Simulation summary

CoHf2N2 (I4/mmm, no. 139) by r2SCAN meta-GGA → largest atomic moment 1.03 μB, magnetisation 0.157 T, size of the spin polarisation at Fermi level 80 %, lead of parallel spins over the best other order 18 meV per magnetic atom
ThFe2Al (Pmma, no. 51) by r2SCAN meta-GGA → largest atomic moment 2.57 μB, magnetisation 0.00 T, size of the spin polarisation at Fermi level 0.00 %, lead of parallel spins over the best other order -15 meV per magnetic atom
Mn2Si (P63/mmc, no. 194) by r2SCAN meta-GGA → largest atomic moment 3.23 μB, magnetisation 1.86 T, size of the spin polarisation at Fermi level 33 %, lead of parallel spins over the best other order 36 meV per magnetic atom
MnPd2 (Pnma, no. 62) by r2SCAN meta-GGA → largest atomic moment 4.16 μB, magnetisation 0.00 T, size of the spin polarisation at Fermi level 0.00 %, lead of parallel spins over the best other order -87 meV per magnetic atom [observed: ordered moment = 4 μB (orthorhombic, powder, for Mn, sample with 32 at% Mn, neutron diffraction)]
Ni2Ga2O5 (C2/m, no. 12) by r2SCAN+U (remark: the magnetic order is undecided) → largest atomic moment 1.71 μB, magnetisation 0.13 T, lead of parallel spins over the best other order -58 meV per magnetic atom
NaCrP2O7 (C2) by r2SCAN+U → largest atomic moment 2.44 μB, magnetisation 0.00 T, lead of parallel spins over the best other order -1 meV per magnetic atom
ZnNi4O5 (C2/m, no. 12) by r2SCAN meta-GGA → largest atomic moment 1.59 μB, magnetisation 0.00 T, lead of parallel spins over the best other order -124 meV per magnetic atom
NaLi3CaGd4Mg3Si4O16F8 (C2, no. 5) by HSE06 hybrid DFT (remark: the magnetic order is undecided) → largest atomic moment 6.88 μB, magnetisation 0.00 T, lead of parallel spins over the best other order 0.0 meV per magnetic atom
Ni2P2O7 (Cc, no. 9) by r2SCAN+U → largest atomic moment 1.73 μB, magnetisation 0.00 T, lead of parallel spins over the best other order -1 meV per magnetic atom
Th2Zn17-type Y2Fe17 by r2SCAN meta-GGA → largest atomic moment 2.91 μB, magnetisation 1.92 T, size of the spin polarisation at Fermi level 47 %, lead of parallel spins over the best other order 189 meV per magnetic atom [observed: ordered moment = 1.94 μB (for Fe, 10 K, neutron powder diffraction), saturation moment per atom = 1.768 μB (powder, 4.2 K, vibrating sample magnetometer)]
CsMn2SbBr2 (P222, no. 16) by r2SCAN+rVV10 → largest atomic moment 4.40 μB, magnetisation 0.00 T, size of the spin polarisation at Fermi level 67 %, lead of parallel spins over the best other order -227 meV per magnetic atom
LaMn6Ge6 (Cmmm, no. 65) by r2SCAN meta-GGA → largest atomic moment 3.54 μB, magnetisation 0.00 T, size of the spin polarisation at Fermi level 0.00 %, lead of parallel spins over the best other order -20 meV per magnetic atom
Fe3Zn4 (I4/mmm) by r2SCAN meta-GGA → largest atomic moment 2.84 μB, magnetisation 1.03 T, size of the spin polarisation at Fermi level 50 %, lead of parallel spins over the best other order 11 meV per magnetic atom
GdB2C (Pmma, no. 51) by r2SCAN meta-GGA → largest atomic moment 6.92 μB, magnetisation 0.00 T, size of the spin polarisation at Fermi level 0.00 %, lead of parallel spins over the best other order -11 meV per magnetic atom
TiRu3O8 (Immm) by r2SCAN meta-GGA (remark: the magnetic order is undecided) → largest atomic moment 1.03 μB, magnetisation 0.00 T, size of the spin polarisation at Fermi level 0.00 %
Fe2Co3Al (Cmmm) by r2SCAN meta-GGA → largest atomic moment 3.02 μB, magnetisation 1.70 T, size of the spin polarisation at Fermi level 97 %, lead of parallel spins over the best other order 177 meV per magnetic atom
Ag2HfVO5 (P4/nmm) by r2SCAN+U → largest atomic moment 0.15 μB, magnetisation 0.02 T, size of the spin polarisation at Fermi level 68 %
ThSc2Co9 (R-3m, no. 166) by r2SCAN meta-GGA → largest atomic moment 1.84 μB, magnetisation 0.80 T, size of the spin polarisation at Fermi level 48 %, lead of parallel spins over the best other order 42 meV per magnetic atom
Co7Ir (Fm-3m, no. 225) by r2SCAN meta-GGA → largest atomic moment 2.02 μB, magnetisation 1.80 T, size of the spin polarisation at Fermi level 50 %, lead of parallel spins over the best other order 138 meV per magnetic atom
Ti4FeCoRh4Sn4 (P-42m, no. 111) by r2SCAN meta-GGA → largest atomic moment 2.57 μB, magnetisation 0.04 T, size of the spin polarisation at Fermi level 3 %, lead of parallel spins over the best other order -74 meV per magnetic atom
AcFe4Al8 (I4/mmm, no. 139) by r2SCAN meta-GGA → largest atomic moment 2.30 μB, magnetisation 0.00 T, size of the spin polarisation at Fermi level 0.00 %, lead of parallel spins over the best other order -14 meV per magnetic atom
CoSc2VN4 (C2/m, no. 12) by r2SCAN meta-GGA → largest atomic moment 1.80 μB, magnetisation 0.00 T, size of the spin polarisation at Fermi level 0.00 %, lead of parallel spins over the best other order -45 meV per magnetic atom
FeS2O6 (P-1, no. 2) by r2SCAN+U → largest atomic moment 3.47 μB, magnetisation 0.00 T, lead of parallel spins over the best other order -4 meV per magnetic atom
Na2CrReO6 (P21/c, no. 14) by r2SCAN+U → largest atomic moment 2.25 μB, magnetisation 0.00 T, lead of parallel spins over the best other order -69 meV per magnetic atom